With DFT-PBE, we obtain for cubic ThCs2Br6 in Fm-3m (compare: mixture) a DFT-PBE atomic volume of 43.14 Å³/atom and an energy of formation calculated with the PBE functional of -1.866 eV/atom.

With DFT-PBE, we obtain for orthorhombic rubidium tetrafluoroborate (RbBF4) in Pnma (compare: elements) a DFT-PBE atomic volume of 16.62 Å³/atom and an energy of formation calculated with the PBE functional of -3.027 eV/atom. Experiment gives it a volume of 15.61 Å³/atom (diffraction) and a formation enthalpy of -1880 kJ/mol (298.15 K, National Bureau of Standards critical evaluation of thermochemical measurements).